First-principles data

Compound	Space group	System	Functional	Remark	Result	measured
RuCu2Ba3O9	P-3m1	-	r2SCAN meta-GGA	-	isochoric heat capacity (50 K) 61 J/(mol K); isochoric heat capacity (100 K) 160 J/(mol K); isochoric heat capacity (200 K) 276 J/(mol K); isochoric heat capacity (298 K) 321 J/(mol K); isochoric heat capacity (600 K) 360 J/(mol K); isochoric heat capacity (1000 K) 369 J/(mol K)	-
Zn7Au	Fm-3m	-	r2SCAN meta-GGA	-	energy above hull 58 meV/atom; cohesive energy 1.75 eV/atom; states at Fermi level 0.31 per eV per atom; unenhanced Sommerfeld coefficient 5.84 mJ/(mol K²); density 9.30 g/cm³; formation energy with spin-orbit coupling -0.037 eV/atom	-
ZnMn4S8	R-3m	-	r2SCAN meta-GGA	-	energy above hull 68 meV/atom; cohesive energy 3.72 eV/atom; states at Fermi level 0.14 per eV per atom; unenhanced Sommerfeld coefficient 4.2 mJ/(mol K²); density 3.67 g/cm³	-
WMn2Ge	P4/mmm	+2.25% biaxial strain in the (001) plane	PBEsol+DMFT	-	electronic heat capacity coefficient γ 6.944 mJ/(mol K²)	-
a-Si0.09As0.21Sb0.4Se0.3	-	-	r2SCAN+rVV10	a learned potential made the glass	vibrational entropy at 300 K 5.00 k_B per atom; zero-point energy 26.7 meV/atom	-
Mn2PuGdAs2O2	P4mm	-	r2SCAN meta-GGA	-	energy above hull 0.0 meV/atom; cohesive energy 5.17 eV/atom; states at Fermi level 0.16 per eV per atom; unenhanced Sommerfeld coefficient 3.04 mJ/(mol K²); density 8.12 g/cm³; formation energy with spin-orbit coupling -2.031 eV/atom	-
Cu2YCaSi2	P-3m1	-	r2SCAN meta-GGA	-	energy above hull 0.0 meV/atom; cohesive energy 4.48 eV/atom; states at Fermi level 0.25 per eV per atom; unenhanced Sommerfeld coefficient 3.60 mJ/(mol K²); density 4.46 g/cm³	-
Al3CuTi2	R-3m	+0.75% equibiaxial strain in (11-20)	PBEsol+DMFT	-	electronic heat capacity coefficient γ 18.756 mJ/(mol K²)	-
Nb2TaCN2	Cm	-	PBEsol+DMFT	-	electronic heat capacity coefficient γ 6.348 mJ/(mol K²)	-
InPtSr	Pnma	-	r2SCAN meta-GGA	-	vibrational entropy (50 K) 23.1 J/(mol K); vibrational entropy (100 K) 59.7 J/(mol K); vibrational entropy (200 K) 106.8 J/(mol K); vibrational entropy (298 K) 135.6 J/(mol K); vibrational entropy (600 K) 187.5 J/(mol K); vibrational entropy (1000 K) 225.6 J/(mol K)	-
LiRhGa2	Fm-3m	-	r2SCAN meta-GGA	-	energy above hull 0.0 meV/atom; cohesive energy 3.75 eV/atom; states at Fermi level 0.34 per eV per atom; unenhanced Sommerfeld coefficient 3.24 mJ/(mol K²); density 7.64 g/cm³	Sommerfeld coefficient = 4.72 mJ/(mol K²)
ordered Hf0.5Ti0.5Te2	Imma	-	PBEsol+DMFT	-	electronic heat capacity coefficient γ 1.077 mJ/(mol K²)	-
Pt3CuCo4	Cm	-	PBEsol+DMFT	-	electronic heat capacity coefficient γ 142.00 mJ/(mol K²)	-
CuGaSTe	I212121	-	DFT (PBEsol)	-	lowest optical phonon at the zone centre (negative if imaginary) 55.39 cm⁻¹; mean linear thermal expansion coefficient at 300 K 7.830 10⁻⁶/K; mean Grüneisen parameter at 300 K 0.921; heat capacity at constant pressure at 300 K 94.04 J/(mol K); entropy at 298.15 K 142.48 J/(mol K)	-
MnNi4Sn	C2/m	-	r2SCAN meta-GGA	-	energy above hull 96 meV/atom; cohesive energy 4.30 eV/atom; states at Fermi level 0.51 per eV per atom; unenhanced Sommerfeld coefficient 7.14 mJ/(mol K²); density 9.07 g/cm³; formation energy with spin-orbit coupling -0.119 eV/atom	-
HfTiIn2	P4/mmm	-	r2SCAN meta-GGA	-	energy above hull 7 meV/atom; cohesive energy 4.21 eV/atom; states at Fermi level 0.51 per eV per atom; unenhanced Sommerfeld coefficient 4.76 mJ/(mol K²); density 9.30 g/cm³; formation energy with spin-orbit coupling -0.256 eV/atom	-
Zr0.64Si0.36 metallic glass	-	-	r2SCAN meta-GGA	a learned potential made the glass	vibrational entropy at 300 K 3.68 k_B per atom; zero-point energy 37.0 meV/atom	-
AuFeSb4	P2/m	-	PBEsol+DMFT	-	electronic heat capacity coefficient γ 9.588 mJ/(mol K²)	-
AgNi6Fe	P4/mmm	-	r2SCAN meta-GGA	-	energy above hull 134 meV/atom; cohesive energy 4.36 eV/atom; states at Fermi level 0.76 per eV per atom; unenhanced Sommerfeld coefficient 14.40 mJ/(mol K²); density 9.33 g/cm³	-
BiYBa2O6	C2/m	-	r2SCAN meta-GGA	-	vibrational entropy (50 K) 28 J/(mol K); vibrational entropy (100 K) 87 J/(mol K); vibrational entropy (200 K) 192 J/(mol K); vibrational entropy (298 K) 271 J/(mol K); vibrational entropy (600 K) 429 J/(mol K); vibrational entropy (1000 K) 553 J/(mol K)	-
Zr2TiPdNi3P4	Pm	-	PBEsol+DMFT	-	electronic heat capacity coefficient γ 6.86 mJ/(mol K²)	-
In3AuCa4	P4/mmm	-	r2SCAN meta-GGA	-	energy above hull 23 meV/atom; cohesive energy 3.00 eV/atom; states at Fermi level 0.49 per eV per atom; unenhanced Sommerfeld coefficient 9.20 mJ/(mol K²); density 5.40 g/cm³; formation energy with spin-orbit coupling -0.635 eV/atom	-
ZnAu4Y5	P4/mmm	-	r2SCAN meta-GGA	-	energy above hull 30 meV/atom; cohesive energy 4.39 eV/atom; states at Fermi level 0.54 per eV per atom; unenhanced Sommerfeld coefficient 12.8 mJ/(mol K²); density 9.39 g/cm³; formation energy with spin-orbit coupling -0.836 eV/atom	-
CoMnRbAs2	I-4m2	-	r2SCAN meta-GGA	-	energy above hull 19 meV/atom; cohesive energy 3.36 eV/atom; states at Fermi level 0.28 per eV per atom; unenhanced Sommerfeld coefficient 3.30 mJ/(mol K²); density 5.11 g/cm³	-